Simulation summary

CeI2Br6 (space group C2/c) by r2SCAN+rVV10 shifted to the HSE06 gap -> index of refraction for a-polarized light (589 nm) 1.93, RI at 589 nm (along b) 2.35, RI (λ = 589 nm, ⊥ ab plane) 2.41
BSe₃Tl₃ (space group P2₁/m, monoclinic), Si atom occupying a B lattice site by r2SCAN+rVV10 with HSE06 band edges -> 0–0 transition energy for hole capture starting from charge state 0 0.66 eV, Franck–Condon shift for hole capture at charge 0 0.44 eV, mean phonon energy of the q → q + 1 hole-capture transition with q = 0 19 meV, lower limit on the Huang–Rhys factor for hole capture by a center of charge 0 22.6, ΔEb (classical, nonradiative hole capture, q = 0) 0.03 eV
chalcopyrite zinc germanium arsenide by GW (G0W0@HSE06) -> calculated lowest direct bandgap 1.310 eV [observed: band gap = 1.15 eV (chalcopyrite, at Γ)]
Ti-Co-Pd compound TiCoPd₂ (space group P4/mmm, tetragonal), double counting: fixed, bands: pbesol, kelvin: 600 by PBEsol+DMFT at 600 K with a fixed double counting -> magnetic-ion PDOS normalized to the total DOS at the poorer DMFT gap edge (0 when the gap is absent or determined by a wide band) 0.00 %
four-layer hexagonal barium ruthenate by DFT-r2SCAN -> net magnetic moment μ 0.00 Bohr magnetons per atom [observed: BaRuO3 (3C cubic perovskite, Pm-3m): saturation moment per atom = 0.16 μB]
In-Bi compound In₅Bi (space group Cmmm, orthorhombic) by DFT-r2SCAN -> interband contribution to ε2 at 3 eV 7.9, interband contribution to ε2 at 5 eV 1.5
Gd₃Mg₃PtGe₂ (gadolinium magnesium platinum germanide) (space group P-62m, hexagonal) by DFT-r2SCAN -> EFG Vzz (Gd) -5.55 ×10²¹ V/m², magnitude of e²qQ/h at the Gd site 170 MHz, frequency of the uppermost Gd NQR line 85.8 MHz, EFG Vzz (Mg) 1.05 ×10²¹ V/m², EFG asymmetry parameter η at the Mg site 0.74
CGe₃Pb₂Sn₂ (space group Pmm2, orthorhombic) by DFT (LDA) -> V/N 24.8 Å³/atom